crystal; symmetry; case; functional; remark; result; observed
Ba2BiSbO6(10-11)/MgB7(001) heterointerface; -; -; r²SCAN+rVV10 with HSE06 band edges; -; valence band offset ΔEv (positive if lower in MgB7) -1.12 eV; -
cubic HfPt6In; Fm-3m, cubic; -; derived from VASP (r²SCAN) and from the RPA on formation and cohesion (on r²SCAN's orbitals); -; formation energy difference (RPA − DFT) 0.01 eV/atom; -
Si; -; holes; r²SCAN+SOC; The undoped crystal's own electrons and holes change the coefficient by 10 μV/K or more up to 10¹⁹ per cm³ at 900 K, and the second set's often at heavier doping and lower temperature too. Those values hang on the gap, and on giving electrons and holes the same relaxation time. r2SCAN usually makes a gap too narrow. HSE06 gives these bands a gap of 1.13 eV; "thermopower at 600 K for a doping level of 1e+18 cm⁻³ 595 μV/K; thermopower at 600 K for a doping level of 1e+19 cm⁻³ 403 μV/K; thermopower at 600 K for a doping level of 1e+20 cm⁻³ 213 μV/K; thermopower at 600 K for a doping level of 1e+21 cm⁻³ 68 μV/K"; -
Pm-3n W(100) on Pm-3m ThTe(110); -; -; r²SCAN+rVV10; -; "work of separation 3.01 J/m^2; closest atomic contact across the interface 2.80 Å; work function of W minus that of ThTe 2.52 eV"; -
cristobalite-type BAsO4; I-4; -; DFT (r2SCAN); -; volume 11.4 Å³/atom; volume 11.26 Å³/atom (diffraction)
Sr3P6O6N8; P-3; interstitial H; hybrid DFT (HSE06); -; "(+/-) level relative to the valence band maximum 2.90 eV; (+/-) level's depth below the conduction band minimum 3.11 eV"; -
orthorhombic SiSnGe2O8; Imm2, orthorhombic; -; DFT (r2SCAN); -; calculated energy gap 2.68 eV; -
triclinic Li3Zr4F19; P-1, triclinic; -; DFT (r2SCAN); -; "elastic constant C44 36.2 GPa; elastic constant C55 30.9 GPa; elastic constant C66 26.2 GPa; elastic constant C14 -4.9 GPa; elastic constant C15 -2.0 GPa; elastic constant C16 6.1 GPa"; -